Computed values

Task: estimate the r2SCAN+rVV10 result for Ag2MgSiTe4 [I-42m, tetragonal].
Answer: volume per atom 30.8 Å3/atom

Q: What does r2SCAN give for a chemically disordered alloy of Ni2Hf0.25Ta0.75Al [Fm-3m, cubic]?
A: The volume per atom is 13.3 Å3/atom.

Q: What does r2SCAN give for Fe3Ge2Si [P6/mmm, hexagonal]?
A: The volume per atom is 14.1 Å3/atom.

Task: estimate the r2SCAN result for Y2Zr2O7 [P-1].
Answer: volume per atom 13.3 Å3/atom

Q: What does PBEsol give for ordered Sc0.75Ga0.25N [Pmmm, orthorhombic] (biaxial ε∥ = +2.4%, (010) plane)?
A: The volume per atom is 11.1 Å3/atom.

Q: What does r2SCAN+rVV10 give for the silver scandium neptunium selenide Ag2Sc2NpSe6 [C2/m, monoclinic]?
A: The volume per atom is 24.4 Å3/atom.

Task: estimate the r2SCAN result for the magnesium cadmium sulfide MgCd2S3 [Cmc21, orthorhombic].
Answer: volume per atom 24.4 Å3/atom

Task: estimate the SCAN+rVV10 result for ordered CuBSTe0.5Se0.5 [C2, monoclinic].
Answer: volume per atom 16.2 Å3/atom

Q: What does PET-OMat-S (machine-learned potential) give for the magnesium silver phosphide MgAgP [P4/nmm, tetragonal]?
A: The volume per atom is 17.9 Å3/atom.

Task: estimate the r2SCAN+rVV10 result for the cesium calcium chloride Cs2CaCl4 [I4/mmm, tetragonal].
Answer: volume per atom 34.8 Å3/atom

Task: estimate the HSEsol result for the Co-Rh-Ni compound Co4RhNi [P-6m2, hexagonal].
Answer: volume per atom 11.9 Å3/atom

Task: estimate the r2SCAN result for MnPd6As [P4/mmm].
Answer: volume per atom 15.0 Å3/atom

Task: estimate the r2SCAN result for the Mn-Rh-In compound Mn2Rh3In [Cmmm, orthorhombic].
Answer: volume per atom 14.9 Å3/atom

Q: What does r2SCAN give for a random alloy of V1.5Sb0.5O5 [C2/c]?
A: The volume per atom is 10.6 Å3/atom.

Task: estimate the r2SCAN result for the palladium bromide PdBr2 [Pa-3, cubic].
Answer: volume per atom 22.7 Å3/atom
As measured, PdBr2 (C2/c) has a volume of 27.39 Å³/atom (diffraction).

Q: What does SG4 give for the La-Cu-Sn compound LaCu2Sn3 [P6/mmm, hexagonal]?
A: The volume per atom is 22.0 Å3/atom.

Task: estimate the r2SCAN result for CaMg2Au4 [I4/mmm].
Answer: volume per atom 19.6 Å3/atom

Task: estimate the r2SCAN result for the Ba-Sr-Pd compound Ba8SrPd4 [C2/m, monoclinic].
Answer: volume per atom 46.7 Å3/atom

Q: What does r2SCAN give for Na6CrO4(O2)2 [Pmn21, orthorhombic]?
A: The volume per atom is 12.7 Å3/atom.

Task: estimate the r2SCAN result for the Ti-V-W compound TiV2W [P4/mmm, tetragonal].
Answer: volume per atom 14.9 Å3/atom

Task: estimate the r2SCAN result for Tl2TeO2F4 [I4/m, tetragonal].
Answer: volume per atom 18.4 Å3/atom

Task: estimate the r2SCAN result for NdPt4In [F-43m].
Answer: volume per atom 18.7 Å3/atom

Task: estimate the PBEsol result for the Pt-Cd compound Pt8Cd [I4/mmm, tetragonal].
Answer: volume per atom 15.3 Å3/atom

Q: What does r2SCAN give for the calcium cadmium fluoride CaCd3F8 [Pm-3m, cubic]?
A: The volume per atom is 13.1 Å3/atom.